At the r2SCAN meta-GGA level, Ag5Cu (P4/mmm) shows a mean Bader basin volume V_Bader of Cu of 12.6 Å3 and a mean Bader basin volume V_Bader of Ag of 17.1 Å3.

At the r2SCAN meta-GGA level, K2Al2Sb2O7 (P-3m1) shows a mean net atomic charge of K from Bader analysis of 0.87 e, a mean net atomic charge of Al from Bader analysis of 2.57 e, a mean net atomic charge of Sb from Bader analysis of 1.84 e and a mean net atomic charge of O from Bader analysis of -1.51 e.

At the r²SCAN+rVV10 level, K2PbSeSO8 (R3m) (remark: doubtful) shows a me* of 0.94 m_e.

According to r²SCAN+rVV10, BaNb7O9(001) [P4/mmm] on NbBO4(110) [I41/amd] (remark: this method failed a lab check: work of separation) has a work of separation per unit area of 0.99 J/m2.

At the vdW-DF-cx level, CuIrMg4 (I422) (10 GPa) shows a min. optical phonon freq. at Γ (imag. as negative) of 138.4 cm-1.

According to r2SCAN meta-GGA, Rh4LaGe6 (I-42m) has a number of 4s electrons per germanium atom in filled states of 1.4, a centre of gravity of the occupied Ge 4s states with respect to the Fermi energy of -9.16 eV, a number of 4p electrons per germanium atom in filled states of 2.5 and a centre of gravity of the occupied Ge 4p states with respect to the Fermi energy of -3.72 eV.

According to r2SCAN meta-GGA, TaUCe2N4 (P2/m) has a magnetic polarization J of 0.069 T and a spin polarization of the density of states at the Fermi level of -11 %.

According to r²SCAN+rVV10, TiN(001) on top of lithium niobate-type LiTaO3(11−20) has a vertical distance across the interface of 1.91 Å.

According to r²SCAN with HSE06 band edges, In incorporated on the Cd sublattice (In_Cd) in CdCu2SiTe2S2 (Fmm2) has a number of unpaired electrons per defect of charge +1 of 0.00, a number of unpaired electrons per defect of charge 0 of 1 and a number of unpaired electrons per defect of charge -1 of 0.00.

At the r²SCAN + spin-orbit coupling level, SrTl2O2 (R-3m) shows a magnitude of the valence-band spin splitting of 0.00 meV, a linear-in-k valence-band spin-splitting parameter of 0.00 eV Å, a CB spin splitting of 0.00 meV and a conduction-band spin-splitting coefficient α of 0.00 eV Å.

At the r2SCAN meta-GGA level, Ga3Ca (P63/mmc) shows a mean Bader basin volume V_Bader of Ca of 14.3 Å3 and a mean Bader basin volume V_Bader of Ga of 22.7 Å3.

According to r²SCAN+D3(BJ), Sn2HfS4Se2 (Cm) (biaxially strained by +2.4% in the (001) plane) has a min. optical phonon freq. at Γ (imag. as negative) of 45.23 cm-1.

According to r²SCAN+rVV10, Sb3Te (Cmcm) has a Te-site Vzz of 13.5 ×10²¹ V/m² and a quadrupole asymmetry parameter for tellurium of 0.08.

According to r²SCAN+rVV10, C10H16Br2N2Ni (P-1) has a number of 2p electrons per carbon atom in filled states of 2.9, an occupied C 2p band centre relative to the VBM of -5.37 eV, a number of 4p electrons per bromine atom in filled states of 5.6 and an occupied Br 4p band centre relative to the VBM of -1.67 eV.

At the DFT-LDA level, MnTiSb2 (P-3m1) (spins up-up-down) shows a net magnetic moment μ of 0.25 μB/atom.

According to r2SCAN meta-GGA, PtRhCo (I4mm) has a site-resolved magnetic moment (Co) of 2.29 μB, a site-resolved magnetic moment (Rh) of 0.94 μB and a site-resolved magnetic moment (Pt) of 0.38 μB.

At the r2SCAN meta-GGA level, CuPt2B2 (I4/mmm) shows a Pt 5d contribution to N(EF) in states per eV per Pt atom of 0.13, a Cu 3d contribution to N(EF) in states per eV per Cu atom of 0.052 and a B 2p contribution to N(EF) in states per eV per B atom of 0.12.

According to r²SCAN+U, Ba3VO5 (P4/ncc) has a mean Bader basin volume V_Bader of Ba of 23.6 Å3, a mean Bader basin volume V_Bader of V of 8.3 Å3 and a mean Bader basin volume V_Bader of O of 15.9 Å3.

According to DFT-LDA, V3C2 (Cmcm) (remark: doubtful: it includes the strain energy of another functional's geometry) has a formation energy per atom of -0.62 eV per atom.

At the r2SCAN meta-GGA level, 4H-SiC(0001) with a VZn3 overlayer shows a γ_int of 1.59 J/m2.

According to PBE+D3, TbVO4 (I41/amd) has a G (polycrystalline average) of 49.4 GPa, a Young's modulus (isotropic average) of 132 GPa, a ν_iso of 0.337, a C11 of 247 GPa, a C12 of 46.9 GPa and a C13 of 84.5 GPa. Experimentally, it has a C11 of 240 GPa and a C12 of 55 GPa.

According to r2SCAN meta-GGA, WTa5 (C2/m) has a hyperbolic window width of 0.00 eV and a mean imaginary dielectric constant ε₂ due to interband transitions at wavelengths of 800 to 2500 nm of 27.

According to HSE06 hybrid DFT, Ga5Mg2Ba2LiN8 (P2/m) (temperature: 300) has an average isotopically pure lattice thermal conductivity at 300 K (BTE, HSE06) of 4.30 W/m-K, a proportion of heat-carrying phonon scattering due to 4-phonon interactions at 300 K (Peierls-Boltzmann equation, HSE06 hybrid functional) of 7.0 % and a Λ50 at 300 K (phonon BTE, HSE06) of 13.4 nm.

According to r2SCAN meta-GGA, Sc7Rh2Te2 (Imm2) has a mean net atomic charge of Sc from Bader analysis of 1.35 e, a mean net atomic charge of Rh from Bader analysis of -3.06 e and a mean net atomic charge of Te from Bader analysis of -1.66 e.

According to r2SCAN meta-GGA, Sc4C2O (R-3m) has a (ρλ)_max (worst transport axis) of 259 ×10⁻¹⁶ Ω m².

According to r2SCAN meta-GGA, GaPtRhMn (Pmmm) has a Mn-site Vzz of -2.12 ×10²¹ V/m², a magnitude of e²qQ/h at the Mn site of 16.9 MHz, a frequency of the uppermost Mn NQR line of 5.07 MHz and a Rh-site Vzz of -4.08 ×10²¹ V/m².

At the r2SCAN meta-GGA level, SnAuYS3 (Pnma) (at 300 kelvin) shows a lattice thermal conductivity κL of an individual 100 nm crystallite along the a axis of 0.68 W/m-K, a lattice thermal conductivity along the b axis within a single 100 nm grain of 1.4 W/m-K and a grain-interior phonon thermal conductivity parallel to c at 100 nm grain size of 0.71 W/m-K.

According to r²SCAN+rVV10 with HSE06 band edges, ZrSiSe/single-layer h-BN has a φBn of 3.721 eV and a φBp of 1.90 eV.

According to r2SCAN meta-GGA, Ni8InSn2 (Immm) has a net magnetic moment μ of 0.04 μB/atom.

According to vdW-DF, Ir2Mo5Ti (P-4m2) (remark: doubtful: it includes the strain energy of another functional's geometry) has a formation energy per atom of -0.21 eV per atom.

At the r2SCAN meta-GGA level, CdP2 (I4122) (remark: signs depend on the cell's orientation) shows an ionic Pockels coefficient r41 of 0.00 pm/V.

According to r²SCAN + spin-orbit coupling, n-type carriers in ordered In0.5Ga1.5O3 (Cm) has a thermopower at 600 K for a doping level of 1e+18 cm⁻³ of -407 μV/K, a thermopower at 600 K for a doping level of 1e+19 cm⁻³ of -217 μV/K and a thermopower at 600 K for a doping level of 1e+20 cm⁻³ of -72 μV/K.